Simulation summary

Al3CuIrNiZr3 (P-6, no. 174) was studied in DFT-HSE06, where its theoretical energy band gap equals 0.00 eV.
EuH2O4Si (I-42d, no. 122) was studied in DFT-r2SCAN, where its theoretical energy band gap equals 0.82 eV.
MoO3 (Pc, no. 7) was studied in DFT-HSE06, where its theoretical energy band gap equals 3.33 eV. In experiments on MoO3 (orthorhombic layered, Pnma), the band gap is 3.0 eV.
Within DFT-HSE06, Ra2BiScO6 (Fm-3m) is found to have a theoretical energy band gap of 3.15 eV.
Cs2NaErCl6 (Fm-3m) was studied in GW (G0W0 from r2SCAN) (remark: 4f levels left out), where its theoretical energy band gap equals 8.67 eV.
Within DFT-r2SCAN, CCr2Ir2 (R-3m, no. 166) is found to have a theoretical energy band gap of 0.00 eV.
Within DFT-r2SCAN, Al2SnY2 (P4/mbm, no. 127) is found to have a theoretical energy band gap of 0.00 eV.
Within DFT-HSE06, CaIn2Te4 (I4/m, no. 87) is found to have a theoretical energy band gap of 1.84 eV.